Computed values

Formula & Symmetry & Case & Method & Calculated band gap [eV] & experiment \\
\hline
tetragonal Ca$_{2}$SnSiP$_{4}$ & I-4 & in the Cd$_{2}$SnSiP$_{4}$ lattice & HSE & 2.36 & - \\
trigonal ZrS$_{2}$ & P-3m1 & - & HSE06+D3 & 1.38 & band gap 1.7 eV (1T) \\
LuCr4Am3O12 & Pm & - & r2SCAN+U & 0.48 & - \\
PdZrTe2 & P3m1 & - & HSE & 0.53 & - \\
orthorhombic Li$_{5}$BSe$_{4}$ & Pmmn & - & HSE & 3.60 & - \\
monoclinic Ba$_{2}$(O$_{2}$)(OH)$_{2}$ & P2$_{1}$/c & - & HSE & 4.69 & - \\
Ba3AuO & C2/m & - & r2SCAN+rVV10 & 0.00 & - \\
triclinic YPSe$_{4}$ & P-1 & - & GW (G0W0@r2SCAN) & 2.53 & - \\
GaP0.107As0.893 & P63mc & random alloy & HSE & 1.49 & - \\
Tl5Sn3Br12 & P-62m & - & r2SCAN+rVV10 & 0.00 & - \\
C2H6Br5SeTa & Cmc21 & - & r2SCAN+rVV10 & 2.23 & - \\
Cu$_{2}$ZnSn$_{0.25}$Ge$_{0.75}$S$_{4}$ & I-4 & statistically disordered mixed crystal & HSE & 1.72 & - \\